{"compound": "Ba5In4S7Te4", "space_group": "No. 44", "experimental value": "volume 31.43 Å³/atom (293 K, diffraction)", "method": "rVV10", "average volume per atom [Å3/atom]": 33}
{"compound": "C15H18O3S", "space_group": "No. 4", "method": "r2SCAN+rVV10", "first-neighbor distance r(C–H) [Å]": 1.08, "first-neighbor distance r(C–O) [Å]": 1.21, "nearest-neighbour C–C distance [Å]": 1.39, "first-neighbor distance r(O–S) [Å]": 1.45}
{"compound": "Rb3Ag2GaS4", "space_group": "P21/c", "method": "r2SCAN+rVV10", "bulk modulus B [GPa]": 23}
{"compound": "Ir2Se4Zn", "space_group": "No. 227", "method": "HSE06+SOC", "intrinsic Seebeck coefficient at 900 K [uV/K]": -663}
{"compound": "C8MoSi4Ti3", "space_group": "No. 160", "system": "external pressure of 6 GPa", "method": "PBEsol", "average volume per atom [Å3/atom]": 11}
{"compound": "BiHf3Pd12", "space_group": "No. 123", "method": "r2SCAN", "average volume per atom [Å3/atom]": 16}
{"compound": "ordered Ta1.5Nb0.5Mo (110) surface", "space_group": "No. 123", "system": "4.5 Å thick", "method": "vdW-DF-cx", "vacuum work function [eV]": 4.2}
{"compound": "PtSnSe4", "space_group": "C2/m", "method": "HSE06+SOC", "Seebeck coefficient S (undoped, DOS scattering, 600 K) [uV/K]": 690, "Seebeck coefficient S (undoped, DOS scattering, 900 K) [uV/K]": 498}
{"compound": "ordered K0.5Na0.5AlSb4 (010) surface", "space_group": "No. 6", "method": "r2SCAN+rVV10", "E_surf [J m-2]": 0.7}
{"compound": "Al3FeSc3Sn2", "space_group": "No. 189", "method": "r2SCAN", "calculated band gap [eV]": 0.0}
{"compound": "GaI6U", "space_group": "No. 12", "method": "r2SCAN+rVV10", "effective mass of electrons in the layer plane [m_e]": 1.4, "electron DOS effective mass [m_e]": 3.4, "electron effective density of states (Nc) at 300 K [cm⁻³]": 1.5e+20, "gap to the next-higher conduction band in the same spin channel [eV]": 0.16, "effective hole mass [m_e]": 2.3, "in-plane hole effective mass [m_e]": 1.7}
{"compound": "F2OTe", "space_group": "No. 4", "system": "electron carriers", "method": "r2SCAN+SOC", "thermopower at 300 K for a doping level of 1e+18 cm⁻³ [uV/K]": -592, "thermopower at 300 K for a doping level of 1e+19 cm⁻³ [uV/K]": -394, "thermopower at 300 K for a doping level of 1e+20 cm⁻³ [uV/K]": -203, "thermopower at 300 K for a doping level of 1e+21 cm⁻³ [uV/K]": -64}
{"compound": "Fr2Se3", "space_group": "Cmc21", "method": "r2SCAN+rVV10", "energy above hull (E_hull) [meV per atom]": 0.0, "ρ_calc [g/cm^3]": 5.85, "formation energy with SOC [eV per atom]": -0.959}
{"compound": "GaLi2Mg", "space_group": "No. 216", "method": "r2SCAN", "optical transmission window width above the lowest-energy plasmon [eV]": 0.24, "width of the energy window where the principal components of Re ε differ in sign [eV]": 0.00, "C*": 31, "lightness in CIE L*a*b* colour space": 70, "red–green coordinate a*": -14, "b* value": -28}
{"compound": "Co2Ge4Y3", "space_group": "No. 12", "method": "r2SCAN", "C44 [GPa]": 52.8, "C55 [GPa]": 54.3, "C66 [GPa]": 78.4, "C15 [GPa]": 10.1, "C25 [GPa]": 8.3, "C35 [GPa]": -15.6}
{"compound": "wurtz-stannite CdLi2S4Sn", "method": "r2SCAN", "average on-site force constant of Li [N/m]": 47, "average on-site force constant of Cd [N/m]": 92, "average on-site force constant of Sn [N/m]": 242, "average on-site force constant of S [N/m]": 123}
{"compound": "K2S4Zr", "space_group": "No. 61", "method": "r2SCAN+rVV10", "average volume per atom [Å3/atom]": 26}
{"compound": "cobalt sulfarsenide", "space_group": "No. 31", "system": "p-type carriers", "method": "HSE06+SOC", "highest power factor normalised by the relaxation time at 300 K [×10¹⁰ W/(m K² s)]": 5.5, "highest power factor normalised by the relaxation time at 600 K [×10¹⁰ W/(m K² s)]": 15, "highest power factor normalised by the relaxation time at 900 K [×10¹⁰ W/(m K² s)]": 24}
{"compound": "Heusler GeMnRh2 (100) surface", "system": "top layer a half-occupied layer of MnGe, then 2 Rh", "method": "r2SCAN", "vacuum work function [eV]": 4.0}
{"compound": "GaGeMg2", "space_group": "No. 38", "method": "SCAN", "average volume per atom [Å3/atom]": 19}
{"compound": "CoScTi", "space_group": "No. 189", "method": "r2SCAN", "bulk resistivity times mean free path along the axis where the product is largest [×10⁻¹⁶ Ω m²]": 23.8}
{"compound": "BiTiZr2", "space_group": "No. 63", "system": "uniaxial strain ε = -2.25% along [001]", "method": "PBEsol", "largest Zr–ligand distance in the first coordination shell [Å]": 3.380, "mean ε_trans [%]": 1.075}
{"compound": "Hf2S6Sn", "system": "neutral sulfur vacancy defect in a sheet, periodic cell with 36 atoms", "method": "HSE06", "remark": "doubtful", "EA [eV]": 5.3}
{"compound": "Na2LiGaI4", "space_group": "P2/m", "method": "HSE06", "calculated band gap [eV]": 3.5}
{"compound": "BCuSSe", "space_group": "No. 9", "system": "selenium-on-boron antisite", "method": "HSE06", "transition level ε(−3/−2) measured from the VBM [eV]": 2.32, "transition level ε(−3/−2) measured down from the CBM [eV]": 0.06}
{"compound": "BiCdS2Br", "space_group": "C2/m", "system": "Fe on Cd's site, site 2a at 0 0 0", "method": "DD-RSH-CAM", "transition level ε(+1/+4) measured from the VBM [eV]": 0.32, "transition level ε(+1/+4) measured down from the CBM [eV]": 2.54, "transition level ε(0/+1) measured from the VBM [eV]": 1.01, "transition level ε(0/+1) measured down from the CBM [eV]": 1.85}
{"compound": "RuPt3", "space_group": "P4/nmm", "system": "at 10 GPa", "method": "r2SCAN", "average volume per atom [Å3/atom]": 14}
{"compound": "Nb2Co", "space_group": "I4/mcm", "method": "r2SCAN", "interband imaginary permittivity ε″ at 3 eV": 23, "interband imaginary permittivity ε″ at 5 eV": 13}
{"compound": "Ca8Bi3Sb3", "space_group": "C2", "system": "at 300 K", "method": "r2SCAN+rVV10", "remark": "metallic, and in good metals electrons carry most of the heat; the lattice part leaves out scattering by electrons, so may be too high", "κ_lat (a axis) [W/m-K]": 1.0, "b-axis lattice thermal conductivity [W/m-K]": 0.99, "phonon thermal conductivity parallel to c [W/m-K]": 1.0}
{"compound": "Cr2GdSi2", "space_group": "No. 139", "method": "r2SCAN", "d ln μ/d ln V of the magnetic moment μ": 0.52, "K [GPa]": 98.3}
{"compound": "CaGa4Ir (001) surface", "space_group": "No. 51", "system": "20.7 Å thick", "method": "r2SCAN+SOC", "remark": "doubtful: it includes the strain energy of another functional's geometry", "E_surf [J m-2]": 1.1}
{"compound": "Pm-3m LaAlO3(110) on P21/m Bi2In4S9(001), fit 2", "method": "r2SCAN+rVV10 with HSE06 band edges", "band offset VBM(LaAlO3) − VBM(Bi2In4S9) [eV]": -1.95, "band offset CBM(LaAlO3) − CBM(Bi2In4S9) [eV]": 0.618}